PBE run on hcp Sc (space group P63/mmc), -4.5% uniaxial strain along [0001] (remark: without LO-TO splitting) finished: highest-frequency Γ mode without LO–TO splitting = 270 cm⁻¹; vs observed: unstrained Sc (P63/mmc): highest zone-centre phonon 230.5 cm⁻¹ (inelastic neutron scattering)
MACE-MPA-0 (machine-learned potential) run on Cs2TeI6 (space group Fm-3m), at 1 GPa (remark: without LO-TO splitting) finished: highest-frequency Γ mode without LO–TO splitting = 151 cm⁻¹
PBEsol run on trisodium orthoborate (Na3BO3) (space group No. 14) (remark: without LO-TO splitting) finished: highest-frequency Γ mode without LO–TO splitting = 1286 cm⁻¹
PET-OMat-S (machine-learned potential) run on CoAgAl3 (space group P3m1) (remark: without LO-TO splitting) finished: highest-frequency Γ mode without LO–TO splitting = 345 cm⁻¹